U3Sb4 (I-43d, 28 atoms per cell) was studied experimentally, and its conventional cell volume equals 756.8 Å³.
Sr2ZnSi2O7 (P-421m, Z = 2, single crystal, single-crystal X-ray diffraction) was studied experimentally, and its conventional cell volume equals 325.1 Å³.
As measured, Tl2Cr2O7 (P-1, 22 atoms per cell, diffraction) is found to have a conventional cell volume of 367.9 Å³.
FeS (troilite, P-62c, 24 atoms per cell, single crystal, X-ray diffraction) was studied experimentally, and its conventional cell volume equals 361.7 Å³.